Simulation summary

InPS4 (space group I-4) / DD-r2SCANH / calculated smallest direct gap 4.123 eV; vs experiment: band gap = 3.44 eV
orthorhombic Ba6Ag5Sn (space group Immm) / r²SCAN / mean Bader basin volume (Ba) 30.3 Å³ / mean Bader basin volume (Ag) 38.1 Å³ / mean Bader basin volume (Sn) 46.7 Å³
URhSi (space group Pnma) / r²SCAN / states at the Fermi level per eV per atom of its element (U 6d) 0.27 / states at the Fermi level per eV per atom of its element (U 5f) 1.89 / states at the Fermi level per eV per atom of its element (Rh 4d) 0.32 / states at the Fermi level per eV per atom of its element (Si 3p) 0.23
orthorhombic Sc2Au4Zn5 (space group Fmmm) / r²SCAN / electrons per atom (filled shells, Sc 3d) 2.0 / band centre from the Fermi level (filled shells, Sc 3d) -1.97 eV / electrons per atom (filled shells, Au 5d) 9.7 / band centre from the Fermi level (filled shells, Au 5d) -5.15 eV / electrons per atom (filled shells, Zn 3d) 10 / band centre from the Fermi level (filled shells, Zn 3d) -7.62 eV
tetragonal SrZrN2 (space group P4/nmm) / r²SCAN (remark: without LO-TO splitting) / highest zone-center phonon frequency 738 cm-1
Cs2RhCl2F4 (space group I4/mmm) / r²SCAN / energy above hull 7 meV/atom / cohesive energy 3.58 eV/atom / density 4.10 g/cm³
hexagonal Sb2Te (space group P-3m1) / r2SCAN+rVV10 / shear modulus 23 GPa / Young's modulus 58 GPa
(1 0 1)-oriented tetragonal MnFeAl4 surface (space group P4/mmm), 2 Al termination above MnFe / r²SCAN / tensile surface stress averaged over directions 2.5 N/m
Ba4Pt5Cd (space group C2/m) / r²SCAN / calculated band gap 0.00 eV
rhombohedral YZrN2 (space group R-3m) / r²SCAN / resistivity at 300 K of a square wire 8 nm wide in r2SCAN, with any correction for spin-orbit coupling 28.5 μΩ cm / Drude lifetime of the electrons at 300 K in r2SCAN, with any correction for spin-orbit coupling 9.4 fs / phonon-limited resistivity at 77 K by Ziman's formula 0.82 μΩ cm / plasma energy in r2SCAN, with any correction for spin-orbit coupling 6.16 eV / rise of the phonon-limited resistivity with temperature at 300 K in r2SCAN, with any correction for spin-orbit coupling 0.468 % per K / ratio of the highest to the lowest resistivity by direction in r2SCAN, with any correction for spin-orbit coupling 1.12
orthorhombic PtSi(101)/orthorhombic Ag2SiO3(010) / r2SCAN+rVV10 (remark: this method failed a lab check: work of separation) / work of separation 2.00 J/m²
orthorhombic W3CoB3 (space group Cmcm) / r²SCAN / coherence length without defects in r2SCAN 1782 nm / London penetration depth without defects in r2SCAN 74 nm / product of λ and the phonons' mean square energy in r2SCAN 478 meV² / logarithmic mean energy of the phonons that couple 26.5 meV